formula, space group, case, experiment, functional, remark, result
melt-quenched amorphous aluminum tantalum oxide (Al0.5Ta0.5O2), -, -, -, r²SCAN with HSE06's shift, a learned potential made the glass, calculated Tauc bandgap Eg 4.929 eV; n (λ = 633 nm) 1.904
Ca2Pt3InAl4, P-4m2, -, -, r2SCAN, -, mean net atomic charge of Ca from Bader analysis 1.43 e; mean net atomic charge of Pt from Bader analysis -2.93 e; mean net atomic charge of In from Bader analysis -0.61 e; mean net atomic charge of Al from Bader analysis 1.64 e
monoclinic PuTh2K2Te6, "C2/m, no. 12", -, -, r²SCAN+rVV10, -, absolute local spin moment on Pu including SOC 5.13 μB; total spin magnetization with SOC 5.83 μB per formula unit
tetragonal Sn2Ca3, "P4_32_12, no. 96", -, -, r2SCAN, -, n(Sn 5s) per atom summed over filled states 1.7; occupied Sn 5s band center relative to the valence band maximum -7.03 eV; n(Sn 5p) per atom summed over filled states 4.0; occupied Sn 5p band center relative to the valence band maximum -1.68 eV
α-BeH2, -, -, "a = 4.16, b = 9.082, c = 7.707 Å (diffraction, on the paper's own axes)", vdW-DF3-opt2, -, lattice parameter along the a axis 4.055 angstrom; lattice parameter b 8.913 angstrom; cell parameter along the c axis 7.601 angstrom
trigonal Co3Fe2Ge, "P-3m1, no. 164", -1% strain applied along the [0001] axis, -, WC, -, mean density of states in a window of roughly ±0.2 eV centred on EF 0.900 states/eV per atom; degree of spin polarisation around EF -60.68 %; highest spin moment of any atom 2.779 μB
SrPbC4N4S4, C2, -, -, SevenNet-l3i5 (machine-learned potential), -, ΔHf -0.2 eV per atom
I4/mmm WSi2(001) on Cmce P(010), -, -, -, r²SCAN+rVV10, this method failed a lab check: work of separation, work of separation per unit area 1.16 J/m^2
orthorhombic Sn2Ga2ZnAg7, "Cmmm, no. 65", -, -, r2SCAN, -, DOS at EF with SOC 0.33 per eV per atom
trigonal Hg7Rb2, "P-3m1, no. 164", -, -, r2SCAN, -, "optical dielectric constant (real part, 633 nm) 4.1; imaginary permittivity ε″ at 633 nm 6.2"
trigonal Zn3S2Te, "P3m1, no. 156", "substitutional selenium on the tellurium site (SeTe), 1 in every 4 substituted", -, PBEsol, -, calculated maximum bandgap in the neighbourhood of the Fermi energy 0.501 eV; calculated E_LUMO − E_HOMO 0.501 eV
rhombohedral La2GeS, "R-3m, no. 166", -, -, r²SCAN+rVV10, -, ρλ product along the least favorable axis 128 ×10⁻¹⁶ Ω m²
hexagonal NiZnY2Se5, "P6_3/mmc, no. 194", -, -, r²SCAN+rVV10, -, ρ 5.57 g/cc; formation energy with respect to competing phases 352 meV per atom; cohesive energy 4.33 eV per atom; N(EF) 0.62 per eV per atom
tetragonal Hf3Se2, "I4/mmm, no. 139", -, -, r²SCAN+rVV10, -, "optical dielectric constant (real part, 633 nm) 5.3; imaginary permittivity ε″ at 633 nm 11"
BaSrCa2Ni, P4/mmm, -, -, r2SCAN, -, ρλ product along the least favorable axis 34.1 ×10⁻¹⁶ Ω m²; spin polarization P of the electric current -3 %
triclinic Ni5MgSc, "P1, no. 1", -, -, r2SCAN, -, formation energy with respect to competing phases 25 meV per atom; cohesive energy 4.44 eV per atom; N(EF) 0.74 per eV per atom